Simulation summary

At the r2SCAN level, brookite titanium dioxide (Pbca) shows a lowest ω_opt(Γ) (< 0 if imaginary) of 123.9 cm-1, an orientationally averaged electronic relative permittivity εr,∞ of 6.362 and a polarization-averaged long-wavelength refractive index of 2.522. In the lab, it shows a refractive index of 2.58 (brookite, single crystal, at 589 nm, natural mineral). In the lab, TiO2 (P42/mnm) shows an electronic permittivity of 6.34 (average over crystal directions).
At the HISS level, a neutral Cu interstitial in NbVI6 (P-31m) (24-atom cell) shows a largest single-site spin moment (m_max) of 2.715 μ_B.
According to r2SCAN, Rh5In4Sn (P4/mmm) has a colour parameter L* of 74, a CIELAB red-green coordinate a* of -2, a CIELAB b* of 2 and a chroma in the CIE L*a*b* colour space of 3.
According to vdW-DF-cx, InZn2 (C2/m) has a calculated band gap Eg of 0.00 eV.
At the PET-OMat-S (machine-learned potential) level, TaCoNiGa (P-42m) shows a mean atomic volume of 13.3 Å³ per atom.
At the r2SCAN+U level, FeScO3 (P63/mmc) shows an E_form of -2.79 eV atom⁻¹.
According to r2SCAN, MnCoGe (P-62m) has a saturation magnetisation μ_0M_s of 1.39 T and a spin polarisation P(EF) of 58 %. As measured, MnCoGe (Pnma) has a saturation moment per atom of 1.387 μB (polycrystal, 5 K, SQUID magnetometry).
At the r2SCAN level, Sc12C5N (C2/m) shows a N-site Vzz of 0.49 ×10²¹ V/m², a ηQ(N) of 0.00, a N quadrupolar coupling constant CQ (absolute value) of 0.240 MHz and a position of the highest-frequency peak in the nitrogen NQR spectrum of 0.180 MHz.
According to rVV10, Sn3S2Te4 (P3m1) (with the lattice vectors of Zr3S2Te4) has a lowest ω_opt(Γ) (< 0 if imaginary) of 19.29 cm-1.
At the r2SCAN+rVV10 level, C14H18N4O2 (P-1) shows a H–O nearest-neighbor distance of 0.98 Å, a C–H nearest-neighbor distance of 1.08 Å, a C–N nearest-neighbor distance of 1.32 Å and a shortest C–C distance of 1.37 Å.
According to r2SCAN, CrIr3 (Pm-3m) has a Cr-site Vzz of 0.00 ×10²¹ V/m².
According to HSE06, Li on Al's site next to Mg on Al's site in wurtzite AlN (P63mc) (remark: another spin is within 0.1 eV) has a net spin moment at charge +1 of 2 μ_B and a net spin moment at charge 0 of 3 μ_B.
At the PBEsol level, V4C3 (Cmmm) shows a calculated band gap Eg of 0.00 eV.
At the r2SCAN+rVV10 level, a (110) slab of Hg2TeI2 (I-42d) shows a surface energy per unit area of 0.12 J/m2.
According to r2SCAN, SrCaPd2P2 (P-3m1) has a colour parameter L* of 75, a CIELAB red-green coordinate a* of -1, a CIELAB b* of 9 and a chroma in the CIE L*a*b* colour space of 9.
According to r2SCAN, NiInCr4S8 (F-43m) has a calculated smallest valence-to-conduction band separation at the same k-point of 0.79 eV.